DFT results

Ca2MnWN4 [Pmn21] by DFT-r2SCAN -> Neel temperature 87 K, mean-field transition temperature T_MF 176 K, T_CW -272 K, bandwidth of the spin-wave dispersion 23 meV
FeF2 [Pbcn] by r2SCAN+U -> Neel temperature 54 K, mean-field transition temperature T_MF 71 K, T_CW -61 K, bandwidth of the spin-wave dispersion 10 meV, maximum spin-wave velocity 3.0 km s⁻¹, slowest magnon speed 2.4 km s⁻¹ [observed: FeF2 (P42/mnm): Néel temperature = 79 K, highest magnon energy = 9.79 meV (by inelastic neutron scattering); FeF2 (rutile, P42/mnm): Curie-Weiss temperature = -117 K (Curie-Weiss fit above about 100 K)]
Zr3Fe2 [P4/mmm] by DFT-r2SCAN (remark: With all its spins parallel, the crystal lies 14 meV per spin above this order in r2SCAN, which is far less than in the model. So its spins don't follow the model, and none of these values can be relied on) -> Neel temperature 549 K, mean-field transition temperature T_MF 719 K, T_CW 529 K, maximum spin-wave velocity 36 km s⁻¹
ZnIrTaO6 [P42nm] by DFT-r2SCAN -> Neel temperature 58 K, mean-field transition temperature T_MF 91 K, T_CW -118 K, bandwidth of the spin-wave dispersion 31 meV, maximum spin-wave velocity 12 km s⁻¹, slowest magnon speed 8.3 km s⁻¹
Sr5Mn5O13 [P4/m] by r2SCAN+U -> Neel temperature 230 K, mean-field transition temperature T_MF 479 K, T_CW 170 K
Zn2MnS3 [Cc] by DFT-r2SCAN -> Neel temperature 39 K, mean-field transition temperature T_MF 236 K, T_CW -244 K, bandwidth of the spin-wave dispersion 25 meV, maximum spin-wave velocity 13 km s⁻¹
NbV2Ga [P4/mmm] by DFT-r2SCAN (remark: The state that began with all its spins parallel has lost its moments, and lies 107 meV per spin above this order in r2SCAN, which is far less than parallel spins do in the model. So its spins don't follow the model, and none of these values can be relied on) -> Neel temperature 1830 K, mean-field transition temperature T_MF 2280 K, T_CW -1280 K, bandwidth of the spin-wave dispersion 791 meV, maximum spin-wave velocity 200 km s⁻¹
Ti2Co2Sn [Cmmm] by DFT-r2SCAN -> Neel temperature 332 K, mean-field transition temperature T_MF 455 K, T_CW 237 K
WCo2Ni [I4/mmm] by DFT-r2SCAN (remark: The state that began with all its spins parallel has moments of quite other sizes, and lies 18 meV per spin above this order in r2SCAN, which is far less than in the model. So its spins don't follow the model, and none of these values can be relied on) -> Neel temperature 228 K, mean-field transition temperature T_MF 282 K, bandwidth of the spin-wave dispersion 181 meV
CuTi2O5 [C2/c] by r2SCAN+U -> Neel temperature 14 K, mean-field transition temperature T_MF 51 K, T_CW -51 K, bandwidth of the spin-wave dispersion 26 meV, maximum spin-wave velocity 14 km s⁻¹
LiCrCl4 [Imma] by r2SCAN+U -> Neel temperature 14 K, mean-field transition temperature T_MF 49 K, T_CW 43 K, bandwidth of the spin-wave dispersion 18 meV, maximum spin-wave velocity 0.91 km s⁻¹, slowest magnon speed 0.26 km s⁻¹
NiPSe3 [R-3] by DFT-r2SCAN -> Neel temperature 118 K, mean-field transition temperature T_MF 218 K, T_CW -155 K, maximum spin-wave velocity 45 km s⁻¹ [observed: NiPSe3 (C2/m): Néel temperature = 206 K (by neutron scattering)]
Ru2VGe [P4/mmm] by DFT-r2SCAN -> Neel temperature 100 K, mean-field transition temperature T_MF 132 K, T_CW 33 K, bandwidth of the spin-wave dispersion 123 meV
LaTiSiO5 [C2/c] by r2SCAN+U -> Neel temperature 1.2 K, mean-field transition temperature T_MF 2.6 K, T_CW -2.4 K, bandwidth of the spin-wave dispersion 1.4 meV, maximum spin-wave velocity 0.85 km s⁻¹, slowest magnon speed 0.21 km s⁻¹
Y2Co2SiC [Immm] by DFT-r2SCAN (remark: The state that began with all its spins parallel has moments of quite other sizes, and lies 34 meV per spin above this order in r2SCAN, which is far less than in the model. So its spins don't follow the model, and none of these values can be relied on) -> Neel temperature 331 K, mean-field transition temperature T_MF 524 K, bandwidth of the spin-wave dispersion 523 meV
MgTi2FeIr2Ga2 [P-4m2] by DFT-r2SCAN -> Neel temperature 639 K, mean-field transition temperature T_MF 814 K, bandwidth of the spin-wave dispersion 273 meV, maximum spin-wave velocity 61 km s⁻¹